DFT results

Q: What does r²SCAN+rVV10 give for cubic vacancy-ordered double perovskite Rb$_{2}$TeI$_{6}$?
A: The energy of formation is -0.88 eV/atom.

Q: What does PBEsol give for Be (P6$_{3}$/mmc) (ε$_{biax}$ = +1.5% in the (10-10) plane, all other strains zero)?
A: The phonon-limited resistivity at 300 K is 4.0 μΩ cm.
Experimentally, unstrained Be (hexagonal, P63/mmc) has a resistivity of 4 μΩ cm.

Task: estimate the r²SCAN+rVV10 result for Ge1 I3 Rb1 (R3c).
Answer: energy of formation -0.86 eV/atom

Task: estimate the r²SCAN+U result for Na1 Ni1 O4 Ru1 (P2/c).
Answer: density 4.83 g/cm³ and energy above competing phases 38 meV/atom

Q: What does r²SCAN+U+rVV10 give for Mn2 O7 Si2 (Cm)?
A: The largest atomic moment is 3.26 μB, the magnetisation is 0.00 T and the lead of parallel spins over the best other order is -3 meV per magnetic atom.

Q: What does PET-OMat-S (machine-learned potential) give for Ag1 Ni2 Sn1 (Fm-3m)?
A: The bulk modulus is 133 GPa.

Task: estimate the a fit to the RPA's screening (on r²SCAN's bands) result for Cd3 Sb4 Sr3 (I-43d).
Answer: inverse range of the screening 1.18 Å⁻¹

Q: What does PBE give for B1 Nb5 Si2 (Ima2)?
A: The energy of formation is -0.67 eV/atom.

Task: estimate the r²SCAN0 result for Al1 Ca1 Cs1 F6 (F-43m).
Answer: computed least direct gap 10.77 eV, density 3.69 g/cm³ and energy above competing phases 83 meV/atom

Q: What does r²SCAN give for Ru3 Ta1 (Pm-3m)?
A: The density of states within about 0.4 eV of the Fermi level is 1.053 states/eV per atom.

Q: What does rev-vdW-DF2 give for Sc2NCl2 (R-3m)?
A: The barrier to sliding is 0.85 meV/Å² and the barrier to sliding, at the harder gap if there are two is 0.85 meV/Å².

Q: What does PW91 give for Au1 O2 V1 (R-3m) (remark: doubtful: it relaxed to a cell whose proportions differ from the given one's by over 8%)?
A: The computed band gap is 0.00 eV.

Q: What does a calculation of effective masses (r²SCAN on HSE06's structure, without spin-orbit coupling) give for In1 Li1 S1 Se1 (Pmm2)?
A: The distance from the holes' edge to the other spin's is 0.00 eV.

Task: estimate the PBEsol result for Ca5 Cd1 Sn3 (R-3m).
Answer: volume 29.6 Å³/atom

Q: What does r²SCAN give for Al1 Ru1 Y1 (Cmcm)?
A: The net moment is 0.00 μB/atom.

Task: estimate the PBEsol result for In1 P1 (under an applied pressure of 2 GPa).
Answer: elastic constant C44 43.67 GPa, Poisson's ratio (Hill average) 0.315, longitudinal speed of sound in a polycrystal 4.916 km/s, transverse speed of sound in a polycrystal 2.557 km/s and elastic Debye temperature 292.8 K
In the lab, In1 P1 (F-43m) at ambient pressure shows a C44 of 46 GPa, a transverse speed of sound of 3.1 km/s and a Debye temperature of 321 K. In the lab, In1 P1 (zincblende, F-43m) shows a Poisson's ratio of 0.369 (single crystal, 300 K, stress and transverse strain within {111} plane, from measured elastic constants, ultrasonic wave velocities). In the lab, In1 P1 (zincblende, F-43m) at ambient pressure shows a longitudinal speed of sound of 5.13 km/s (300 K).

Q: What does PBE give for Ho1 Si1 Ti1 (P4/nmm) (remark: 4f moments left out)?
A: The net moment is 0.05 μB/atom.

Task: estimate the PBE result for Ba1 Ga2 S6 Si1 (P1).
Answer: density 3.45 g/cm³, energy above competing phases 7 meV/atom and cohesive energy 4.05 eV/atom
Experiment gives Ba1 Ga2 S6 Si1 (trigonal, R3) a density of 3.622 g/cm³ (calculated from lattice parameters, X-ray).

Q: What does r²SCAN give for Mn2Os (Pnma)?
A: The density is 12.20 g/cm³, the cohesive energy is 4.92 eV/atom and the states at Fermi level is 0.70 per eV per atom.

Task: estimate the HSE06 trap levels in a Markov noise model with charge-sheet steps result for the N–Nb pair (3-fold coordinated N) in 2-nm-thick HfO$_{2}$ on top of 1.3-nm-thick SiO$_{2}$.
Answer: log10 of the telegraph noise in µV 1.96

Task: estimate the r²SCAN+U result for Fe1 Mg1 Mo1 O4 (Imma).
Answer: density 5.06 g/cm³ and energy above competing phases -3 meV/atom

Q: What does PBEsol give for Ga3 Ni2 (P-3m1)?
A: The lowest optical phonon at the zone centre (negative if imaginary) is 128.4 cm⁻¹.

Q: What does PBEsol give for Sc2ZrAs2SeS (Pmm2) (2 + 2 superlattice)?
A: The energy of formation is -1.32 eV/atom.

Task: estimate the r²SCAN result for Ba2 C2 Ni1 (P-3m1).
Answer: net moment 0.24 μB/atom